First-principles data

Calculations on a (110)-oriented tetragonal Zn₄Ru surface (I4/m, No. 87) (4.4-Å-thick slab) with PBEsol+DMFT yield a Sommerfeld parameter γ of 8.930 mJ/(mol K²).
Calculations on hcp calcium (Ca) with LDA yield an entropy S at T = 298.15 K of 41.99 J/(mol K). When Ca (Fm-3m) is measured, the standard entropy is 41.6 J/(mol K) (298.15 K, evaluated compilation).
Calculations on orthorhombic Ga₂RhGe (Cmcm, No. 63) with r²SCAN yield an E above hull of 138 meV/atom, an atomisation energy per atom of 4.05 eV per atom, a total density of states (TDOS) at EF of 0.20 per eV per atom, a band-structure Sommerfeld coefficient γ_band of 1.88 mJ/(mol K²) and a D_calc of 8.14 g/cm^3.
With r²SCAN with the coupling to phonons, we obtain for ZrB12 (Fm-3m) a Sommerfeld constant γ from r2SCAN of 4.93 mJ/(mol K²). Experiment gives it a Sommerfeld coefficient of 4.4 mJ/(mol K²) (at low temperatures, from the heat capacity, on a single crystal).
With r²SCAN, we obtain for orthorhombic GaCu₃La₃ (Cmcm, No. 63) an E above hull of 37 meV/atom, an atomisation energy per atom of 4.06 eV per atom, a total density of states (TDOS) at EF of 0.83 per eV per atom, a band-structure Sommerfeld coefficient γ_band of 13.72 mJ/(mol K²) and a D_calc of 7.07 g/cm^3.
Calculations on rhombohedral Rh₇Ni₂La₃ (R3̄m, No. 166) with r²SCAN yield an E above hull of 5 meV/atom, an atomisation energy per atom of 5.48 eV per atom, a total density of states (TDOS) at EF of 0.79 per eV per atom, a band-structure Sommerfeld coefficient γ_band of 22.3 mJ/(mol K²) and a D_calc of 9.97 g/cm^3.
Calculations on cubic TlNd₃ (Pm3̄m, No. 221) with r²SCAN yield an E above hull of 11 meV/atom, a total density of states (TDOS) at EF of 0.92 per eV per atom, a band-structure Sommerfeld coefficient γ_band of 8.64 mJ/(mol K²), a D_calc of 8.53 g/cm^3, a total moment (4f moments not included) of 1.22 μB per formula unit and a formation energy E_f calculated with spin–orbit coupling (SOC) of -0.309 eV per atom.
Calculations on amorphous Ti51Al49 oxide with r²SCAN+rVV10 (remark: a learned potential made the glass) yield a phonon contribution to the entropy at 300 K of 1.78 k_B per atom and a zero-point vibrational energy of 82.7 meV/atom.
Calculations on rhombohedral BaRhB₂O₆ (R3̄, No. 148) with r²SCAN yield a heat capacity Cv at 50 K of 31 J/(mol K), a heat capacity Cv at 100 K of 71 J/(mol K), a heat capacity Cv at 200 K of 126 J/(mol K), a heat capacity Cv at 298 K of 162 J/(mol K), a heat capacity Cv at 600 K of 214 J/(mol K) and a heat capacity Cv at 1000 K of 234 J/(mol K).
Calculations on monoclinic AmAgRaS₃ (C2/m, No. 12) with r²SCAN+rVV10 yield an E above hull of 46 meV/atom, an atomisation energy per atom of 4.45 eV per atom, a total density of states (TDOS) at EF of 0.38 per eV per atom, a band-structure Sommerfeld coefficient γ_band of 5.40 mJ/(mol K²), a D_calc of 7.20 g/cm^3 and a formation energy E_f calculated with spin–orbit coupling (SOC) of -1.685 eV per atom.
Calculations on rhombohedral KFe₃Se₂O₁₄H₆ (R3̄m, No. 166) with r²SCAN+U yield a heat capacity Cv at 50 K of 65 J/(mol K), a heat capacity Cv at 100 K of 172 J/(mol K), a heat capacity Cv at 200 K of 322 J/(mol K), a heat capacity Cv at 298 K of 413 J/(mol K), a heat capacity Cv at 600 K of 533 J/(mol K) and a heat capacity Cv at 1000 K of 580 J/(mol K).
Calculations on cubic In₅CuSe₈ (F4̄3m, No. 216) with r²SCAN+rVV10 yield a heat capacity Cv at 50 K of 140 J/(mol K), a heat capacity Cv at 100 K of 258 J/(mol K), a heat capacity Cv at 200 K of 321 J/(mol K), a heat capacity Cv at 298 K of 336 J/(mol K), a heat capacity Cv at 600 K of 346 J/(mol K) and a heat capacity Cv at 1000 K of 349 J/(mol K).
Calculations on tetragonal NiFeScP₂ (I4̄m2, No. 119) with r²SCAN yield an E above hull of 40 meV/atom, an atomisation energy per atom of 4.94 eV per atom, a total density of states (TDOS) at EF of 0.36 per eV per atom, a band-structure Sommerfeld coefficient γ_band of 4.25 mJ/(mol K²) and a D_calc of 5.67 g/cm^3.
Calculations on ScPtCu2 (I4/mmm) with r²SCAN, harmonic yield an upper-to-lower edge frequency ratio of the lowest phonon band gap (r2SCAN, 1 if no gap) of 1.24, a zero-point energy EZP from r2SCAN phonons of 29.0 meV/atom and a S_vib(298 K, r2SCAN) of 139.2 J/(mol K).
Calculations on Ti2Ir (I4/mcm) with PBEsol+DMFT yield a Sommerfeld parameter γ of 10.593 mJ/(mol K²).
Calculations on polar orthorhombic zirconia (ZrO2) with r²SCAN, harmonic, at constant volume yield a Cv (r2SCAN, harmonic, T = 298 K) of 56.4 J/(mol K). In experiments on ZrO2 (α, monoclinic, P21/c), the heat capacity is 13.43 cal/(mol K) (single crystal, 298.15 K).
Calculations on orthorhombic lead aluminate (PbAl2O4) (Ama2, No. 40) with r²SCAN, harmonic, at constant volume yield a Cv (r2SCAN, harmonic, T = 298 K) of 123.2 J/(mol K).
With r²SCAN, we obtain for orthorhombic Mg₃Sr₂Ba₃ (Immm, No. 71) an E above hull of 42 meV/atom, an atomisation energy per atom of 1.88 eV per atom, a total density of states (TDOS) at EF of 0.65 per eV per atom, a band-structure Sommerfeld coefficient γ_band of 12.24 mJ/(mol K²) and a D_calc of 2.98 g/cm^3.
With r²SCAN, we obtain for MnNb (Pm-3m) an orientation-averaged linear thermal expansion coefficient αL(300 K) of 5.195 ppm/K, a Grüneisen coefficient at a temperature of 300 K of 1.361, an isobaric heat capacity Cp at T = 300 K of 46.04 J/(mol K) and an entropy S at T = 298.15 K of 51.94 J/(mol K).
With r²SCAN, we obtain for EuCu2Si2 (I4/mmm) an E above hull of 0.0 meV/atom, an atomisation energy per atom of 4.36 eV per atom, a total density of states (TDOS) at EF of 0.59 per eV per atom, a band-structure Sommerfeld coefficient γ_band of 6.95 mJ/(mol K²) and a D_calc of 6.78 g/cm^3.
Calculations on tetragonal Pt₇ScCa₂Si₃ (I4̄m2, No. 119) with r²SCAN yield an E above hull of 0.0 meV/atom, an atomisation energy per atom of 5.88 eV per atom, a total density of states (TDOS) at EF of 0.24 per eV per atom, a band-structure Sommerfeld coefficient γ_band of 7.4 mJ/(mol K²), a D_calc of 11.54 g/cm^3 and a formation energy E_f calculated with spin–orbit coupling (SOC) of -1.087 eV per atom.
Calculations on tetragonal AlInMnTe₄ (I4̄, No. 82) with r²SCAN+rVV10 yield a phonon entropy Sph(50 K) of 56.7 J/(mol K), a phonon entropy Sph(100 K) of 128.1 J/(mol K), a phonon entropy Sph(200 K) of 227.5 J/(mol K), a phonon entropy Sph(298 K) of 292.6 J/(mol K), a phonon entropy Sph(600 K) of 411.6 J/(mol K) and a phonon entropy Sph(1000 K) of 499.8 J/(mol K).
Calculations on tetragonal Cu₄Rh₂Ca (I4/mmm, No. 139) with r²SCAN yield an E above hull of 80 meV/atom, an atomisation energy per atom of 4.19 eV per atom, a total density of states (TDOS) at EF of 0.52 per eV per atom, a band-structure Sommerfeld coefficient γ_band of 8.61 mJ/(mol K²) and a D_calc of 8.14 g/cm^3.
Calculations on hexagonal iron monosilicide (FeSi) (P6/mmm, No. 191) with PBEsol+DMFT yield a Sommerfeld parameter γ of 29.12 mJ/(mol K²). When FeSi (cubic, P213) is measured, the Sommerfeld coefficient is 5.1 mJ/(mol K²) (linear term below 0.1 K, from defect-induced carriers).